Computed values

Y3ONS2 (C2/m)
functional: r²SCAN + spin-orbit coupling
SOC-corrected r2SCAN band gap: 2.59 eV

SbICl4 (P1)
functional: r²SCAN + spin-orbit coupling
SOC-corrected r2SCAN band gap: 1.01 eV

Fr4TlBr5 (francium thallium bromide) (I4)
functional: r²SCAN + spin-orbit coupling
SOC-corrected r2SCAN band gap: 3.91 eV

CoAlO3 (cobalt aluminum oxide) (R-3)
functional: r²SCAN + spin-orbit coupling
SOC-corrected r2SCAN band gap: 2.14 eV

Na2H4TeO6 (C2/c)
functional: r²SCAN + spin-orbit coupling
SOC-corrected r2SCAN band gap: 3.75 eV

BaPd2Se4 (barium palladium selenide) (P21/m)
functional: r²SCAN + spin-orbit coupling
SOC-corrected r2SCAN band gap: 0.66 eV

CuSrSF (P4/nmm)
functional: r²SCAN + spin-orbit coupling
SOC-corrected r2SCAN band gap: 2.02 eV
experimental value: band gap = 3.1 eV

Hg2ZnS3 (mercury zinc sulfide) (P3m1)
functional: r²SCAN + spin-orbit coupling
SOC-corrected r2SCAN band gap: 0.35 eV

Rb6BiSb (P-6m2)
functional: r²SCAN + spin-orbit coupling
SOC-corrected r2SCAN band gap: 0.11 eV

Cs2HgPo (Fm-3m)
functional: r²SCAN + spin-orbit coupling
SOC-corrected r2SCAN band gap: 1.42 eV

antifluorite Na2S (Fm-3m)
functional: r²SCAN + spin-orbit coupling
SOC-corrected r2SCAN band gap: 3.07 eV

K2TiO3 (Cmcm)
functional: r²SCAN + spin-orbit coupling
SOC-corrected r2SCAN band gap: 3.98 eV